Simulation summary

Q: What does r2SCAN with spin–orbit coupling give for electron carriers in potassium tin sulfide (K$_2$Sn$_2$S$_5$) (C2/c)?
A: The Seebeck coefficient at 900 K and a carrier concentration of 1e+18 cm⁻³ is -670 uV/K, the Seebeck coefficient at 900 K and a carrier concentration of 1e+19 cm⁻³ is -472 uV/K, the Seebeck coefficient at 900 K and a carrier concentration of 1e+20 cm⁻³ is -277 uV/K and the Seebeck coefficient at 900 K and a carrier concentration of 1e+21 cm⁻³ is -102 uV/K.

Q: What does DFT (r2SCAN) give for calcium scandium nickel arsenide (CaScNi$_2$As$_2$) (P6$_3$/mmc)?
A: The D(E$_F$) is 0.39 per eV per atom.

Q: What does band alignment in G0W0 (on r2SCAN's bands) give for an ordered AgAlTe$_{0.5}$Se$_{1.5}$(001) slab (C2) (remark: from the mean of two faces 0.3 eV apart)?
A: The surface G0W0 ionization potential is 6.67 eV and the EA (G0W0, most stable surface) is 4.18 eV.

Task: estimate the r2SCAN+rVV10 result for cesium telluride (CsTe$_4$) (P2$_1$/c).
Answer: formation energy -0.48 eV/atom

Task: estimate the DFT (r2SCAN) result for Sc3Cu2In (P4/mmm).
Answer: mean net atomic charge of Sc from Bader analysis 1.45 e, mean net atomic charge of Cu from Bader analysis -1.55 e and mean net atomic charge of In from Bader analysis -1.25 e

Task: estimate the r2SCAN+rVV10 result for ordered GeTe$_{0.25}$Se$_{0.75}$ (Pmn2$_1$).
Answer: effective mass of electrons 0.41 m0

Q: What does HISS give for lanthanum cobalt oxide (Imma) (on the lattice of LaAlO3) (remark: doubtful)?
A: The calculated band gap E$_g$ is 3.67 eV.
In the lab, unstrained LaCoO3 (R-3c) shows a band gap of 0.3 eV (at an unstated temperature, by optical conductivity).

Q: What does DFT (r2SCAN) give for actinium mercury sulfide (Ac$_2$HgS$_4$) (I$\bar{4}$2d)?
A: The shear modulus μ is 16 GPa and the E is 43 GPa.

Q: What does rev-vdW-DF2 give for InGeTe (R$\bar{3}$m)?
A: The calculated energy gap of a single layer in vacuum is 0.07 eV.

Q: What does DFT (PBEsol) give for Y$_2$Pd$_2$PBiO$_2$ (P4mm)?
A: The lowest zone-centre optic mode frequency (negative when imaginary) is 50.32 cm-1.

Task: estimate the r2SCAN+rVV10 with HSE06 band edges result for Cr$_{\mathrm{Sr}}$ in ordered SrSe$_{0.75}$S$_{0.25}$ (R$\bar{3}$m) (site 6c at 0 0 0.13, in the growth that favours it most).
Answer: E$_f$(q = +1, E$_F$ = E$_{VBM}$) 0.13 eV, E$_f$(q = 0, E$_F$ = E$_{VBM}$) 1.48 eV and E$_f$(q = -1, E$_F$ = E$_{VBM}$) 3.79 eV

Task: estimate the hybrid DFT (HSE06) result for Ge substituting for Sb in Ba2Mg4Sn3Sb (P-4m2) (1 in 4) (remark: doubtful).
Answer: DOS within ~0.4 eV of E$_F$ 0.214 states/eV per atom